a-GaGeSe (atomic ratio Ga:Ge:Se = 13:25:62) | r²SCAN+rVV10 (remark: a learned potential made the glass) | harmonic heat capacity (500 K): 0.321 J/(g K) | harmonic heat capacity (600 K): 0.323 J/(g K)
CsCr(PO$_{4}$)$_{2}$ in No. 12 | r²SCAN+U | electrons per atom (filled shells, O 2p): 4.9 | band centre from the Fermi level (filled shells, O 2p): -3.02 eV
Ga2S3 in R-3c | evGW@r²SCAN | calculated band gap: 1.81 eV [lab value: Ga2S3 (monoclinic, Cc): band gap = 3.05 eV (single crystal, 300 K, thermoreflectance)]
Pd$_{3}$Ni$_{4}$Ge$_{4}$ in No. 44, aluminum-on-germanium substitution (9-fold site), 1 of 12 replaced | r2SCAN | density of states within about 0.4 eV of the Fermi level: 0.423 states/eV per atom
BaPd in No. 63, n-type carriers | r²SCAN with spin–orbit coupling (remark: The undoped crystal's own electrons and holes change the coefficient by 10 μV/K or more up to 10²⁰ per cm³ at 300 K, up to 10²⁰ at 600 K and up to 10²¹ at 900 K, and the second set's often at heavier doping and lower temperature too. Those values, of which some even have their sign reversed, hang on the overlap, and on giving electrons and holes the same relaxation time) | highest power factor over relaxation time (300 K): 14 ×10¹⁰ W/(m K² s) | highest power factor over relaxation time (600 K): 33 ×10¹⁰ W/(m K² s) | highest power factor over relaxation time (900 K): 44 ×10¹⁰ W/(m K² s)
SrCa$_{2}$O$_{3}$ in No. 164 | PET-OMat-S+D3(BJ) (machine-learned potential) | lowest optical phonon at the zone centre (negative if imaginary): 118.8 cm⁻¹ | mean lattice thermal conductivity at 300 K: 8.764 W/(m K) | lattice thermal conductivity across the c axis at 300 K: 9.116 W/(m K) | lattice thermal conductivity along the c axis at 300 K: 8.060 W/(m K) | mean lattice thermal conductivity at 300 K with a single isotope of each element: 8.844 W/(m K)
ZnMnF$_{4}$ in No. 14 | r²SCAN+U | elastic constant (C44): 46.8 GPa | elastic constant (C55): 32.7 GPa | elastic constant (C66): 64.5 GPa | elastic constant (C15): 16.6 GPa | elastic constant (C25): -2.5 GPa | elastic constant (C35): 16.8 GPa
monoclinic potassium trifluorochromate(II) | r²SCAN+U | density: 3.38 g/cm³ | energy above competing phases: 43 meV/atom
C$_{9}$H$_{16}$O$_{5}$S in No. 4 | r²SCAN+rVV10 | bulk modulus: 15 GPa
SrAgScTe$_{3}$ in No. 62 | r²SCAN+rVV10 | calculated band gap: 0.73 eV
InGa$_{5}$P$_{3}$Sb$_{3}$ in No. 156 | LDA | formation energy: -0.16 eV/atom
C$_{12}$H$_{16}$Br$_{2}$N$_{2}$Na$_{2}$O$_{7}$S$_{2}$ in No. 5, n-type carriers | r²SCAN with spin–orbit coupling (remark: The electrons are so heavy that they may hop rather than move in bands, which the calculation assumes) | Seebeck coefficient at 900 K (doping 1e+18 per cm³): -788 μV/K | Seebeck coefficient at 900 K (doping 1e+19 per cm³): -590 μV/K | Seebeck coefficient at 900 K (doping 1e+20 per cm³): -391 μV/K | Seebeck coefficient at 900 K (doping 1e+21 per cm³): -186 μV/K